Computed values

| formula | symmetry | case | theory | remark | result | experimental value |
|---|---|---|---|---|---|---|
| Ba2AgSn6 | P-3m1 | - | r2SCAN | - | DOS at E_F 0.40 per eV per atom | - |
| yttrium oxyfluoride (YOF) | Pnma, no. 62 | 600 K | r2SCAN | - | 50% thermal conductivity accumulation frequency at 100 nm grain size 110 1/cm; 90% thermal conductivity accumulation frequency at 100 nm grain size 283 1/cm | - |
| CdMgLi2As2 | P-4m2, no. 115 | - | r2SCAN | - | effective mass of conduction electrons within the a–b plane 0.13 m0; electron m* (∥ c) 0.19 m0 | - |
| ScFe4Al8 | I4/mmm | - | r2SCAN | - | Sc 3d contribution to N(E_F) in states per eV per Sc atom 0.63; Fe 3d contribution to N(E_F) in states per eV per Fe atom 0.79; Al 3p contribution to N(E_F) in states per eV per Al atom 0.18 | - |
| Al2GaInSb4 | P-42m, no. 111 | - | PBEsol | - | orientationally averaged effective hole mass (harmonic average) 0.089 m0; Voigt–Reuss–Hill shear modulus 26.94 GPa; Hill-averaged Young's modulus 68.59 GPa; elastic stiffness constant C11 75.85 GPa; elastic stiffness constant C12 38.14 GPa | - |
| LiAsI4 | C2/c, no. 15 | - | r²SCAN+rVV10 | - | convex hull distance ΔE_hull 26 meV/atom; cohesion energy 2.31 eV atom⁻¹; density ρ 4.78 g/cm^3; spin-orbit-corrected formation energy per atom -0.551 eV atom⁻¹ | - |
| Fe3Pd2Pt | Cmmm | - | r2SCAN | - | elastic shear modulus 79.1 GPa; Young's modulus 209 GPa; Poisson's ratio ν 0.32; density ρ 11.6 g/cm^3; bulk modulus of elasticity 192 GPa; elastic anisotropy index Aᵁ 0.94 | - |
| MnMg3I8 | R-3m, no. 166 | - | r²SCAN+U+rVV10 shifted to the HSE06 gap | - | direct-transition absorption onset at α = 1 × 10⁴ cm⁻¹ 4.21 eV; calculated absorption onset relative to the band gap 0.43 eV; direct-transition absorption onset at α = 10 × 10⁴ cm⁻¹ 4.98 eV; absorption coefficient at 589 nm from direct transitions 0.00 per μm; photovoltaic efficiency limit of a 0.5 μm film from direct optical transitions 0.0 % | - |
| cubic tantalum carbide | - | uniaxially strained by +1.5% along [110] | HSEsol | - | DOS within ~0.2 eV of E_F 0.249 states/eV per atom; Fermi-surface average of v_F 11.88 10⁵ m/s; E(ε) − E(0) 4.092 meV/atom; axial stress under uniaxial loading (tensile positive) 8.017 GPa | - |
| film of tetragonal MoO2(100) on NiGe(001) | - | - | r²SCAN+rVV10 | - | W_sep 1.10 J/m2; shortest nearest-neighbor distance across the interface 1.83 angstrom; ΔΦ (MoO2 relative to NiGe) 1.75 eV | - |
| TaNb3Mo | Cm | - | r2SCAN | - | ⟨q_Bader⟩(Ta) 0.09 e; ⟨q_Bader⟩(Nb) 0.16 e; ⟨q_Bader⟩(Mo) -0.57 e | - |
| AgPtS2O8 | C2/m, no. 12 | - | r2SCAN | - | AFM ordering temperature (T_N) 10 K; magnetic transition temperature (MFA) 24 K; T_CW -39 K; width of the magnon spectrum 16 meV; largest spin-wave velocity 10 km s⁻¹; lowest magnon velocity 1.4 km s⁻¹ | - |
| ZrNi3 | R-3m | - | r2SCAN | - | resistivity–mean free path product along the worst axis 48.5 ×10⁻¹⁶ Ω m² | - |
| Al2MgSiN4 | I-42m, no. 121 | missing silicon atom | r²SCAN with HSE06 band edges | further charges may be stable | full width at half maximum of the emission band at 300 K for electron capture at charge +2 0.60 eV | - |
| PtCoPr2O6 | P2_1/c, no. 14 | - | r²SCAN+U | - | Co-site m_spin magnitude (incl. SOC, excl. 4f moments) 2.57 Bohr magnetons | - |
| Pd3Cd2O8 | R-3m, no. 166 | - | r2SCAN | - | atomic volume 12.5 Å3/atom | - |
| Rh8Ti(110) slab | I4/mmm, no. 139 | 17.1 Å thick | r2SCAN | - | calculated bandgap 0.00 eV | - |
| TaAg3Te4 | P-43m, no. 215 | - | r²SCAN+rVV10 | - | mass-specific isochoric heat capacity at 298 K 0.191 kJ/(kg K) | - |
| Lu2HoN3 | P-3m1, no. 164 | - | r2SCAN | 4f levels left out | convex hull distance ΔE_hull 3 meV/atom; density ρ 11.32 g/cm^3 | - |
| AlRhZrO5 | Cc | - | r2SCAN | - | atomic volume 10.3 Å3/atom | - |
| Pt6Pd2Rh | C2/m, no. 12 | - | r2SCAN | - | atomic volume 15.1 Å3/atom | - |
| SnSiN2 | P-6m2, no. 187 | - | LDA | - | DOS within ~0.2 eV of E_F 0.518 states/eV per atom; Fermi-surface average of v_F 4.326 10⁵ m/s | - |
| OsRb2Br4Cl2 | C2/m, no. 12 | - | r²SCAN+rVV10 | - | average osmium spin moment with its induced spin polarisation included 2 Bohr magnetons | - |
| Ba2Ag15Ga2 | R-3m | - | r2SCAN | - | hyperbolic bandwidth 0.00 eV; interband ε_2 averaged over 800–2500 nm 51 | - |
| Sn7Rh2Sr3 | Cmmm, no. 65 | - | r2SCAN | - | shortest Rh–Sn bond length 2.60 angstrom; shortest Sr–Sn bond length 3.36 angstrom | - |
| Ag4Se | P-3m1 | - | r²SCAN+rVV10 | - | magnetic moment 0.00 μB per atom | - |
| CaMnCoSi2 | I-4m2 | - | r2SCAN | - | shortest Co–Si bond length 2.35 angstrom; shortest Mn–Si bond length 2.35 angstrom; shortest Ca–Si bond length 3.06 angstrom | - |
| ZnCuLaSi2 | I-4m2, no. 119 | - | r2SCAN | - | absorptive part of the interband relative permittivity at 3 eV 17; absorptive part of the interband relative permittivity at 5 eV 8.6 | - |
| CuPt6Ni | C2/m, no. 12 | - | r2SCAN | - | N(E_F) with SOC 1.10 per eV per atom; cohesion energy calculated with SO coupling 4.99 eV atom⁻¹ | - |
| AlRhSr2 | R3m, no. 160 | - | r²SCAN+rVV10 | - | calculated bandgap 0.00 eV | - |
| BiLa5Te5 | C2/m, no. 12 | - | r²SCAN+rVV10 | - | DOS at E_F 0.38 per eV per atom | - |
| silver thiophosphate (Ag3PS4) | Pmn2_1, no. 31 | - | the RPA on the volume (on r²SCAN's orbitals) | - | RPA atomic volume 21.19 Å3/atom | volume 21.32 Å³/atom (diffraction) |